Computed values

Formula	Space group	Case	Method	Remark	Result	measured
Y₂AlSi₂	Immm, No. 71	-	DFT (r2SCAN)	-	average energy of a set of vacancies 2.03 eV	-
PdV₂O₆	C2/c, No. 15	-	r2SCAN with spin–orbit coupling	The undoped crystal's own electrons and holes change the coefficient by 10 μV/K or more up to 10¹⁸ per cm³ at 600 K and up to 10¹⁹ at 900 K, and the second set's often at heavier doping and lower temperature too. Those values hang on the gap, and on giving electrons and holes the same relaxation time. r2SCAN usually makes a gap too narrow. HSE06 gives these bands a gap of 1.99 eV	thermopower of the undoped material at 600 K assuming DOS-proportional scattering 246 uV/K; thermopower of the undoped material at 900 K assuming DOS-proportional scattering 258 uV/K	-
Ti₃CrCo₂	P4/mmm, No. 123	-	r2SCAN with spin–orbit coupling	-	orbital magnetic moment of cobalt with spins along c 0.036 μ_B; Co orbital moment for magnetization along the a axis 0.036 μ_B	-
C₈H₆ClN₃O₂S₄	P1̄, No. 2	-	r2SCAN+rVV10 shifted to the HSE06 gap	-	calculated blueshift of the absorption onset from the bandgap 0.01 eV; photon energy hν at the 10 per micron onset of direct absorption 2.20 eV; direct optical absorption coefficient α at λ = 589 nm 0.00 per μm; photovoltaic efficiency limit of a 0.5 μm film from direct optical transitions 16.4 %	-
Ca₂IrPtGe₄	Amm2, No. 38	-	DFT (r2SCAN)	-	reflectivity (450 nm) 42 %; reflectivity (550 nm) 43 %; reflectivity (633 nm) 44 %; reflectivity (650 nm) 44 %	-
SrNi₄O₈	R3̄m, No. 166	-	PBEsol+U	-	ωLO,max 658 cm-1	-
Pd₂CuSn	Pmmn, No. 59	-	DFT (r2SCAN)	-	width of the hyperbolic region 0.00 eV; mean imaginary dielectric constant ε₂ due to interband transitions at wavelengths of 800 to 2500 nm 13	-
Pb₅Ti₅O₁₄	P1, No. 1	carbon substitutional on oxygen, site 1a at 0.42 0.78 0.89, in the growth that favours it most	r2SCAN with HSE06 band edges	further charges may be stable	formation energy for EF in the middle of the band gap 3.00 eV	-
Na₄SnS₄	P4̄2₁c, No. 114	-	hybrid DFT (HSE06)	-	calculated smallest valence-to-conduction band separation at the same k-point 3.20 eV	-
MgNiFeSnSe₄	Pmma, No. 51	-	r2SCAN+rVV10	-	D_calc 5.48 g/cm^3; energy above the lowest-energy combination of other phases 82 meV/atom; cohesive energy 3.83 eV/atom; total DOS at the Fermi energy 0.30 per eV per atom	-
HfZr3NbN5	Imm2	+6.75% shear strain between [001] and [010]	MS2	-	electronic density of states near the Fermi level (within about 0.2 eV) 0.364 states/eV per atom	-
Ag3BrCl3	P21/m	-	r2SCAN+rVV10	-	ε2^inter(3 eV) 0.30; ε2^inter(5 eV) 2.2	-
Cs₂TiSb₂	Ibam, No. 72	-	r2SCAN+rVV10	-	Ti–Sb nearest-neighbor distance 2.69 Å; Cs–Sb nearest-neighbor distance 3.89 Å	-
TiGeTe6	C2/m	Ge and Ti on each other's sites, charge: 0	r2SCAN+rVV10	-	formation energy of a close antisite pair 0.98 eV	-
CaPb₂S₃	I4/mmm, No. 139	-	HSEsol	-	calculated Eg 1.44 eV	-
Cr₃Rh₄Ir	I4/mmm, No. 139	-	r2SCAN with spin–orbit coupling	-	Rh orbital moment for magnetization along the a axis 0.021 μ_B	-
Ca3Rh2	I4/mmm	no spin	DFT (r2SCAN)	-	ΔEf -0.30 eV/atom	-
SrMnPtO₆	P312, No. 149	-	DFT (r2SCAN)	-	rms thermal displacement of O atoms parallel to c at 298 K 0.100 Å; u_rms,⊥c(O, 298 K) 0.091 Å	-
sillenite-type Bi₁₂GeO₂₀	-	-	DFT-PBE	-	effective isotropic shear modulus μ 27.4 GPa; Young's modulus (isotropic average) 69.5 GPa; effective isotropic Poisson ratio 0.267; elastic tensor component C11 103 GPa; elastic tensor component C12 23.3 GPa; elastic tensor component C13 23.3 GPa	shear modulus 32 GPa, Young's modulus 82 GPa, Poisson's ratio 0.28, C11 128 GPa (point group 23, single crystal), C12 30.5 GPa (single crystal, constant electric field)
Ta₅Pd	P4/mmm, No. 123	-	EAM (force field)	-	elastic tensor component C44 82.80 GPa; Poisson's ratio from the Hill-averaged bulk and shear moduli 0.353; polycrystalline longitudinal sound velocity 4.165 km/s; polycrystalline transverse sound velocity 1.984 km/s; Debye temperature from elastic constants 254.0 K	-
double perovskite Sr₂CrNbO₆	-	spins ferromagnetic	DFT (r2SCAN)	-	maximum local spin moment 2.749 μ_B	-
Ba2PdCu	P21/m	-	DFT (r2SCAN)	-	ρλ product along the least favorable axis 27.0 ×10⁻¹⁶ Ω m²	-
MnP-type PdGe	Pnma, No. 62	-	DFT-PBEsol	-	atomic volume 15.8 A^3/atom	volume 15.75 Å³/atom (diffraction)
V5Si2P	I4/mcm	-	DFT (r2SCAN)	-	ε2^inter(0.5 eV) 101; ε2^inter(0.75 eV) 44; ε2^inter(1 eV) 32; ε2^inter(1.25 eV) 25; ε2^inter(1.5 eV) 23; ε2^inter(2 eV) 21	-